Simulation summary

GGA-PBEsol run on NaNbO2 (space group P63/mmc) finished: average volume per atom = 11.0 Å³/atom; vs lab value: volume = 11.01 Å³/atom (diffraction)
r²SCAN+D4 run on SbSeCl (space group C2/m) finished: average volume per atom = 28.0 Å³/atom
HSE06 run on KSbO2 (space group C2/c, monoclinic) finished: average volume per atom = 19.6 Å³/atom
r²SCAN run on rhodium triarsenide (RhAs3) (space group Im-3, cubic) finished: average volume per atom = 19.2 Å³/atom; vs lab value: volume = 18.86 Å³/atom (diffraction)
GGA-PBE run on ordered Sn0.25Si0.75 (space group P-4m2, tetragonal) finished: average volume per atom = 23.9 Å³/atom
MACE-MPA-0 (machine-learned potential) run on ScAgS2 (space group R-3m, rhombohedral) finished: average volume per atom = 19.7 Å³/atom
r²SCAN+U run on LiCrF4 (space group Cmmm) finished: average volume per atom = 10.6 Å³/atom
vdW-DF-C09 run on Pb3CaSe4 (space group Pm-3m, cubic) finished: average volume per atom = 28.3 Å³/atom